When ullmannite-type IrSbSe (P213) is calculated with r2SCAN meta-GGA, the magnetization M is 0.00 μB/atom.
We ran r2SCAN meta-GGA on non-crystalline Fe-B-P (29 at.% B and 6 at.% P, balance Fe) (remark: a learned potential made the glass) and found that its harmonic heat capacity at 100 K is 0.229 J g⁻¹ K⁻¹, its harmonic heat capacity at 150 K is 0.340 J g⁻¹ K⁻¹, its harmonic heat capacity at 200 K is 0.413 J g⁻¹ K⁻¹, its harmonic heat capacity at 250 K is 0.462 J g⁻¹ K⁻¹, its harmonic heat capacity at room temperature is 0.495 J g⁻¹ K⁻¹ and its harmonic heat capacity at 400 K is 0.536 J g⁻¹ K⁻¹.
We ran r²SCAN with HSE06 band edges on an O vacancy in KNaLaNbO5 (P4/nmm) (on the 8j site with fractional coordinates 0.02, 0.02, 0.68) (remark: further charges may be stable) and found that its unpaired electron number in the q = +2 state is 0.00, its unpaired electron number in the q = +1 state is 1 and its unpaired electron number in the q = 0 state is 0.00.
When Mo(PO4)F (C2/m) is calculated with HSE06 hybrid DFT, the computed E_g is 2.01 eV.
When the vacancy-C pair (V_{Ge}–C_{Si}) in zinc-blende Si0.5Ge0.5 (compositionally ordered alloy) is calculated with r2SCAN meta-GGA (remark: C_Si–v_Ge(-1) can rearrange into a lower defect; C_Si(0) can rearrange into a lower defect; v_Ge(-1) can rearrange into a lower defect), the E_b (C_{Si}^{0} + V_{Ge}^{1-} ⇌ (C_{Si}–V_{Ge})^{1-}, energy released on pairing) is 0.43 eV.
When WV2C3 (Cm) is calculated with r2SCAN meta-GGA, the average V-site bond length (6 nearest neighbors) is 2.133 angstrom.
We ran r2SCAN meta-GGA on a random alloy of Hf2Ge0.5Si0.5 (I4/mcm) and found that its average Hf–Ge nearest-neighbor distance is 2.82 angstrom, its average Hf–Si nearest-neighbor distance is 2.80 angstrom, its average Ge–Ge nearest-neighbor distance is 2.65 angstrom, its average Ge–Si nearest-neighbor distance is 2.61 angstrom and its average Si–Si nearest-neighbor distance is 2.57 angstrom.
We ran r²SCAN+rVV10 on GaGe2Sb (I-42d) and found that its ρ_calc is 5.44 g/cc, its energy above the convex hull of competing phases is 111 meV per atom and its crystal binding energy relative to isolated atoms is 3.48 eV/atom.
We ran r2SCAN meta-GGA on CaCu2O4 (I41/amd) and found that its average net Bader charge per Ca atom is 1.62 e, its average net Bader charge per Cu atom is 1.29 e and its average net Bader charge per O atom is -1.05 e.
We ran r²SCAN with spin–orbit coupling on AgNb(PO4)2 (C2/m) (remark: The holes are so heavy that they may hop rather than move in bands, which the calculation assumes) and found that its thermoelectric power of the undoped crystal along its lowest-resistivity direction at 900 K is -1082 μV/K, its undoped Seebeck coefficient along the second-best conducting direction at 900 K is -688 μV/K and its S (undoped, third-best conducting axis, 900 K) is 894 μV/K.
When ordered Zn0.25Hg0.75Te (R3m) (lattice fixed to that of ZnCd3Te4) is calculated with SevenNet-0 (machine-learned potential), the minimum optical phonon frequency ω_min at the Γ point (imaginary modes negative) is 17.10 cm-1.
When Al2O3 (100) [C2/m]/KCuO2 (010) [Cmcm] is calculated with r²SCAN+rVV10 with HSE06 band edges, the ΔE_v (Al2O3 relative to KCuO2) is -3.04 eV and the ΔE_c (Al2O3 relative to KCuO2) is 0.651 eV.
When Y3ReO7 (C2221) is calculated with r2SCAN meta-GGA, the largest sphere-integrated spin magnetic moment is 0.83 μB, the mean spin splitting ⟨ΔE_s⟩ of the filled bands (topmost 1 eV) is 0.012 eV, the average spin splitting in the lowest 1 eV of unoccupied states is 0.003 eV and the energy of the lowest competing magnetic order relative to the lowest altermagnetic order is 1.5 meV per magnetic atom.
When InGaAlSb3 (Imm2) is calculated with r²SCAN+rVV10, the volume is 30.7 Å^3/atom.
When Ca2Au4GaGe3 (P-4m2) is calculated with r2SCAN meta-GGA, the ΔE_f is -0.51 eV/atom.
When K2LiTe2 (C2/m) is calculated with HSE06 hybrid DFT, the computed minimum direct energy gap is 2.13 eV, the computed SOC-corrected band gap is 1.89 eV and the computed minimum vertical band gap in the presence of SOC is 2.01 eV.
When rutile SnO2 (sheared by +1.2% between the [001] and [110] axes) is calculated with GGA-PBEsol (remark: without LO-TO splitting), the ω_max(Γ) is 733 cm-1. Experimentally, unstrained SnO2 (rutile, P42/mnm) has a highest zone-centre phonon of 782 cm⁻¹ (single crystal, B2g).
When rhombohedral BaTiO3 (R3m) (-0.8% (11-20) biaxial strain) is calculated with GGA-PBEsol, the low-frequency dielectric constant is 76.2. Measurements on unstrained BaTiO3 (trigonal, R3m) find a static permittivity of 500 (173 to 203 K, approximate, below 1e8 Hz).
When LiTl3Pu2S6 (C2/m) is calculated with HSE06 hybrid DFT, the computed minimum direct energy gap is 1.31 eV.
When HfSSe (P-3m1) is calculated with rVV10, the volume is 24.2 Å^3/atom.
We ran HSE06 hybrid DFT on PoCl (C2/m) and found that its computed E_g is 1.01 eV.
We ran r²SCAN+rVV10 on Na2Sn3Cl8 (C2/m) and found that its energy above hull (E_hull) is 81 meV per atom, its crystal binding energy relative to isolated atoms is 3.21 eV/atom, its ρ_calc is 3.11 g/cc and its ΔH_f (incl. SOC) is -1.420 eV/atom.
When In4AlPAs4 (Imm2) (+2% uniaxial strain along [100]) is calculated with GGA-PBEsol, the minimum optical phonon frequency ω_min at the Γ point (imaginary modes negative) is 44.45 cm-1.
When K2Mo2O7 (P-1) is calculated with r²SCAN+rVV10, the volume is 15.4 Å^3/atom. Measurements on it find a volume of 15.79 Å³/atom (diffraction).